{"formula": "GaInPt", "sg": "F-43m, No. 216", "xc": "r2SCAN meta-GGA", "α_sol (flat surface) [%]": 24, "−ε′/ε″ (800 nm)": 2.91, "reflectance at 800 nm [%]": 89, "daylight transmittance at a film thickness of 10 nm [%]": 51}
{"formula": "CaF2 (calcium difluoride)", "sg": "Fm-3m, No. 225", "xc": "DFT (PBEsol)", "remark": "without LO-TO splitting", "highest Γ-point phonon frequency [cm^-1]": 319, "measured": "highest zone-centre phonon 323 cm⁻¹ (fluorite, single crystal, 300 K, Raman spectroscopy)"}
{"formula": "scheelite-type silver pertechnetate", "sg": "I4_1/a, No. 88", "xc": "r2SCAN meta-GGA", "density [g/cc]": 5.52, "ΔE vs. competing phases [meV atom⁻¹]": -154, "atomization energy per atom [eV/atom]": 4.64}
{"formula": "AgCsPo", "sg": "P4/nmm, No. 129", "xc": "DFT (PBEsol)", "enthalpy of formation [eV/atom]": -0.47}
{"formula": "UFeBa2O6", "sg": "Fm-3m, No. 225", "xc": "r2SCAN+U", "density [g/cc]": 7.51}
{"formula": "NiAs-type chromium(II) telluride(11-20) surface", "sg": "P6_3/mmc, No. 194", "case": "4.1 Å thick layer", "xc": "WC", "calculated energy band gap [eV]": 0.00, "measured": "bulk CrTe (B8_1 (NiAs type), P63/mmc): band gap 0 eV (metallic, no gap)"}
{"formula": "Al3Ta5B", "sg": "P6_3/mcm, No. 193", "xc": "DFT (PBE)", "volume per atom [Å³ per atom]": 15.8}
{"formula": "AuBa(10-11) surface", "sg": "P6_3/mmc, No. 194", "xc": "DFT (PBE)", "γ_surf [J m⁻²]": 0.40}
{"formula": "CsCl-type CdGd", "xc": "r2SCAN meta-GGA", "shear modulus G [GPa]": 25, "modulus of elasticity [GPa]": 66}
{"formula": "Ga2CaI4", "sg": "Cmmm, No. 65", "xc": "DD-RSH-CAM with spin-orbit coupling", "calculated energy band gap [eV]": 2.12}
{"formula": "sudburyite (PdSb)", "sg": "P63/mmc", "xc": "r2SCAN meta-GGA", "density [g/cc]": 9.19, "ΔE vs. competing phases [meV atom⁻¹]": -33, "atomization energy per atom [eV/atom]": 3.75, "Fermi-level density of states [per eV per atom]": 0.41, "measured": "density 9.41 g/cm³ (sudburyite, calculated from X-ray cell)"}
{"formula": "FeBr2", "case": "sheet, two layers, turned 180°, Br over Br", "xc": "rev-vdW-DF2", "density of states within about 0.2 eV of the Fermi energy [states/eV per atom]": 0.937, "spin polarization near the Fermi level [%]": -100, "largest local spin magnetic moment μ_spin [μB]": 3.451, "binding energy per unit area between the two layers [J m⁻²]": 0.163}